monoclinic AuPtGe<sub>3</sub> in C2/m
functional: DFT (r2SCAN)
real part of the dielectric function at 633 nm: -3.7
dielectric loss factor ε″ at 633 nm wavelength: 25

PtS in P42/mmc
functional: SCAN+rVV10
cell volume per atom: 18 Å³ per atom
experiment: volume 18.36 Å³/atom (diffraction)

pyrite-type OsO<sub>2</sub>
functional: DFT (r2SCAN)
electronic density of states N(E<sub>F</sub>) with SO coupling: 0.41 per eV per atom
E<sub>coh</sub> (SOC): 5.49 eV/atom
experiment: OsO2 (P42/mnm): cohesive energy 5.47 eV per atom (heats of formation)

triclinic GeBrCl in P-1
functional: r2SCAN+SOC
electronic band gap at the r2SCAN+SOC level: 2.80 eV